Computed values

Zn₂SnO₄ (101) (Imma) [spinel (111)]/HfO₂ (111) (Fm3̄m) interface by r2SCAN+rVV10 → shortest distance across 1.85 Å
monoclinic La₂CdCu (Pm), in the La₂AuCu lattice by DFT-HSE06 → density of states within about 0.2 eV of the Fermi level 0.836 states/eV per atom, mean Fermi velocity 2.529 10⁵ m/s
orthorhombic CsSc₂F₇ (Cmmm) by DFT-r2SCAN → energy above hull 8 meV/atom, cohesive energy 5.54 eV/atom, density 3.97 g/cm³
cubic MnRhCoGe (F4̄3m) by v2-sregTM → net magnetic moment 1.25 μB per atom [measured: saturation moment per atom = 1.225 μB (LiMgPdSn-type (Y-type) cubic Heusler, 5 K, vibrating sample magnetometry up to 50 kOe)]
tetragonal NbPd₆Te (P4/mmm) by DFT-r2SCAN → electrons per atom (filled shells, Te 5p) 4.1, band centre from the Fermi level (filled shells, Te 5p) -4.45 eV
monoclinic SnHfO₃ (P2₁/m), in the PbHfO₃ lattice by DFT-r2SCAN → mean distance to the nearest neighbour 2.129 Å, mean distance from the Sn site to its 4 nearest neighbours 2.272 Å
tetragonal Na₂PdH₄ (I4/mmm) by DFT-r2SCAN → electron density of states mass 0.72 m_e, effective density of conduction states at 300 K 1.5e+19 per cm³, distance to the next conduction band 3.95 eV, hole mass 2.2 m_e, hole density of states mass 4.7 m_e, effective density of valence states at 300 K 2.6e+20 per cm³
Ti8C3N3S2 (P-3m1) by DFT-r2SCAN → volume 11.0 Å³ per atom
monoclinic zirconium triselenide (P2₁/m), -2% uniaxial deformation along [010] by GFN1-xTB (tight binding) → volume 21.8 Å³ per atom [measured: unstrained ZrSe3 (P21/m): volume = 23.74 Å³/atom (diffraction)]
hexagonal Hf₅Si₄ (P6₃/mcm) by DFT-r2SCAN → states at the Fermi level 0.36 per eV per atom
triclinic CsPb₂CrBr₈ (P1̄) by r2SCAN+U+rVV10 → field gradient Vzz (Cr) 0.59 ×10²¹ V/m², field gradient's asymmetry (Cr) 0.41, quadrupole coupling size (Cr) 2.15 MHz, highest NQR line (Cr) 1.10 MHz
cubic CoCuAs (F4̄3m) by optPBE-vdW → elastic constant C44 38.68 GPa, Poisson's ratio (Hill average) 0.406, longitudinal speed of sound in a polycrystal 4.620 km/s, transverse speed of sound in a polycrystal 1.839 km/s, elastic Debye temperature 254.6 K